DFT results

We ran GFN1-xTB (tight binding) on Ge2SiC (P-4m2) (-2% biaxial strain in the (001) plane) and found that its calculated bandgap is 0.00 eV. When an isolated sheet of 3R-S2Ta (2 ML) is calculated with PBE+D3(BJ), the cleavage energy E_cl is 0.57 J/m2. We ran PET-OMat-S (machine-learned potential) on NiPtSi4 (R-3m) and found that its elastic modulus C44 is 19.23 GPa, its isotropic Poisson ratio (VRH) is 0.431, its polycrystalline longitudinal sound velocity is 4.899 km/s, its polycrystalline transverse sound velocity is 1.704 km/s and its elastic-constant Debye temperature T_D is 234.2 K. When antiperovskite Ti3InC (Pm-3m) is calculated with DFT (LDA), the incompressibility is 172 GPa. When BePV2 (P21/m) is calculated with DFT-r2SCAN, the crystallographic density D_x is 5.24 g cm⁻³, the decomposition energy (negative if stable) is 9 meV per atom, the cohesive energy of the solid is 4.81 eV atom⁻¹ and the total DOS at the Fermi energy is 0.58 per eV per atom. When ordered AlP0.5Sb0.5 (P3m1) (-1.5% biaxial strain parallel to (0001)) is calculated with r2SCAN+D3(BJ), the average volume per atom is 23.8 Å³/atom. We ran r2SCAN+rVV10 on O3-type CrNaS2 and found that its crystallographic density D_x is 3.28 g cm⁻³, its decomposition energy (negative if stable) is -111 meV per atom and its cohesive energy of the solid is 4.04 eV atom⁻¹. Experimentally, it has a density of 3.3 g/cm³ (caswellsilverite, calculated from cell, X-ray). We ran DFT-PBE on CoPd (P3m1) and found that its DOS within ~0.2 eV of E_F is 0.967 states/eV per atom, its mean carrier speed at the Fermi energy is 3.373 10⁵ m/s, its spin polarization around the Fermi energy is -61.26 %, its highest spin magnetic moment among all atomic sites is 1.870 μB, its Drude ħω_p (rms average over x, y and z) is 5.828 eV and its ab-plane unscreened plasma frequency is 6.316 eV. In experiments on CoPd (alloy, Fm-3m), the ordered moment is 2 μB (for Co, neutron diffuse scattering). When AlCu3In5 (P3m1) is calculated with MACE-MPA-0 (machine-learned potential), the lowest Γ-point phonon frequency excluding acoustic modes (imaginary reported as negative) is 40.62 cm^-1. We ran DFT-PBE on InNaO2 (P63/mmc) and found that its CBM effective mass is 0.22 m_0. We ran DFT-r2SCAN on CuGeHf4 (I422) and found that its crystallographic density D_x is 12.45 g cm⁻³, its decomposition energy (negative if stable) is 46 meV per atom, its cohesive energy of the solid is 5.93 eV atom⁻¹ and its total DOS at the Fermi energy is 1.07 per eV per atom. When LiPd2Tc3 (P-6m2) is calculated with isotropic Eliashberg theory in PBEsol, the superconducting T_c within the isotropic approximation to Eliashberg theory is 9.4 K. We ran DFT-r2SCAN on BeNa2O6Si2 (I-42m) and found that its magnetic moment is 0.00 Bohr magnetons per atom. When FeMnS2 (Pmn21) is calculated with DFT-r2SCAN, the magnetic moment is 0.00 Bohr magnetons per atom. When LiScSi (P-62m) is calculated with DFT-r2SCAN, the crystallographic density D_x is 2.59 g cm⁻³, the decomposition energy (negative if stable) is -9 meV per atom, the cohesive energy of the solid is 4.03 eV atom⁻¹ and the total DOS at the Fermi energy is 0.10 per eV per atom. When CaN4Ti3 (C2/m) is calculated with DFT-r2SCAN, the average volume per atom is 10.4 Å³/atom. When FI2Sr (P4/nmm) is calculated with rev-vdW-DF2, the crystallographic density D_x is 4.73 g cm⁻³, the decomposition energy (negative if stable) is 64 meV per atom and the total DOS at the Fermi energy is 0.11 per eV per atom. We ran PET-MAD-S 1.6 (machine-learned potential) on C15 TaV2 (Fd-3m) and found that its average volume per atom is 14.9 Å³/atom. As measured, TaV2 (Fd-3m) has a volume of 15.29 Å³/atom (diffraction). When GeSrZn (P63/mmc) is calculated with r2SCAN+rVV10, the ΔH_f is -0.64 eV atom⁻¹. We ran DFT-PBEsol on La2PTe (P4/mmm) and found that its calculated bandgap is 0.00 eV. We ran r2SCAN+rVV10 on Cs3Se4V (I-43m) and found that its ΔH_f is -1.25 eV atom⁻¹. We ran DFT-r2SCAN on BBe2GaS5 (P1) and found that its crystallographic density D_x is 2.93 g cm⁻³, its decomposition energy (negative if stable) is 47 meV per atom and its cohesive energy of the solid is 4.35 eV atom⁻¹. We ran DFT-PBEsol on CdTe (Cmc21) and found that its elastic-constant Debye temperature T_D is 157.6 K. As measured, CdTe (F-43m) has a Debye temperature of 164 K (from elastic constants). When PtScZn (Cmcm) is calculated with DFT-PBEsol, the phonon contribution to the resistivity at T = 300 K along the best-conducting axis, including spin-orbit effects is 11.57 μΩ·cm, the anisotropy of the resistivity tensor (largest/smallest eigenvalue) with spin-orbit effects is 2.39, the Ziman resistivity ρ_e-ph at T = 77 K with spin-orbit coupling (SOC) is 2.93 μΩ·cm, the phonon-limited TCR at 300 K with SOC is 0.359 % per K, the Drude relaxation time at 300 K with spin-orbit coupling is 14.2 fs and the PBEsol plasma energy including spin-orbit coupling is 4.47 eV.